## NaGaBr₃ [C2/m]
r²SCAN results
volume: 34 Å³ per atom

## Mg₂NbPt₃ [P4/mmm]
r²SCAN results
states at the Fermi level per eV per atom of its element (Nb 4d): 1.02
states at the Fermi level per eV per atom of its element (Pt 5d): 0.22

## perovskite-type Mn₄C, +3.6% [001] uniaxial strain
PBEsol+DMFT results
largest lasting moment of a d shell in the paramagnet: 2.922 μB
largest instantaneous moment of a d shell: 3.331 μB

## C12H20F2GeN2O2 [C2/c]
r2SCAN+rVV10 results
electrons per atom (filled shells, F 2p): 5.6
band centre from the valence band top (filled shells, F 2p): -2.84 eV

## C₁₈H₁₅BrO₃ [P2₁]
r2SCAN+rVV10 results
distance to the next valence band: 0.02 eV

## Ga₂AlN₃ [P3m1], under 5 GPa
G0W0+BSE results
refractive index at 589 nm with excitons: 2.216

## LaMnSbO [P4/nmm]
r²SCAN results
energy above hull: 0.0 meV/atom
cohesive energy: 5.16 eV/atom
density: 6.35 g/cm³
formation energy with spin-orbit coupling: -2.025 eV/atom

## NbO-type tungsten mononitride
PBEsol + SOC results
highest phonon energy: 100 meV

## Rb₂CeNpO₆ [Fm-3m]
r2SCAN+U results
nearest neighbours (Np–O): 2.08 Å
nearest neighbours (Ce–O): 2.26 Å
nearest neighbours (Rb–O): 3.07 Å

## LaNiGaN [P4/nmm]
r²SCAN results
states at the Fermi level: 0.34 per eV per atom

## ZnGaPS(01-18) [R3m]
r2SCAN+rVV10 results
surface energy: 0.9 J/m²

## BaFeRhP2 [I-4m2]
r²SCAN results
density of states within about 0.2 eV of the Fermi level: 0.363 states/eV per atom

## InAl2PAs2 [Imm2]
r²SCAN results
calculated band gap: 1.9 eV

## A15 niobium-germanium
HSE06 results
calculated band gap: 0.0 eV
experiment: band gap 0 eV (A15, a metal, no gap)

## cubic TiN(100) on a cubic CaSe(100) substrate
r2SCAN+rVV10 results
remark: this method failed a lab check: work of separation
work of separation: 0.521 J/m²

## MgAs₂Se₄ [R-3m]
r2SCAN and r2SCAN+rVV10 results
static dielectric constant: 121

## Cs3Rb2NaBr6 [C2/m]
r2SCAN+rVV10 results
nearest neighbours (Na–Br): 3.11 Å
nearest neighbours (Rb–Br): 3.39 Å
nearest neighbours (Cs–Br): 3.52 Å

## Sr5Ru2N7 [P-1]
r²SCAN results
elastic constant (C11): 136 GPa
elastic constant (C12): 53.3 GPa
elastic constant (C13): 50.5 GPa
elastic constant (C22): 132 GPa
elastic constant (C23): 48.5 GPa
elastic constant (C33): 129 GPa

## interfacial boron impurity on silicon lattice sites, Er₃Si₅(0001) on Si(111), at a coverage of 1.3 × 10¹⁴ atoms cm⁻²
HSE06 results
remark: another sort of site lies lower; a coarse k-mesh; an idealized interface; the same calculation in r2SCAN failed its lab check
shift of the electron barrier (doped less clean): 0.59 eV

## AuSbS₃ [P2₁/c]
r2SCAN+rVV10 shifted to the HSE06 gap results
refractive index at long wavelengths: 3.01
electronic permittivity: 9.05
refractive index at 589 nm: 3.84
birefringence at long wavelengths: 0.444
birefringence at 589 nm: 0.837
onset of direct absorption at 1 per μm: 1.80 eV

## SnGeO₃ [R-3]
r²SCAN results
hole mass (in the ab plane): 1.2 m_e
hole mass (along c): 1.7 m_e

## AgAlCr4S8 [F-43m]
r²SCAN results
magnetic moment: 0.0 μB per atom

## GaAl₂N₃ [P4/nmm], +2.4% biaxial strain in (110), no Poisson relaxation
DD-RSH-CAM results
calculated band gap: 3.7 eV
experiment: GaAl2N3 (alloy, P63mc): band gap 4.87 eV (film, optical transmittance and reflectance)

## Ba2TiS4 [Pnma], at 300 K
r2SCAN+rVV10 results
lattice thermal conductivity (a): 0.58 W/(m K)
lattice thermal conductivity (b): 0.57 W/(m K)
lattice thermal conductivity (c): 0.46 W/(m K)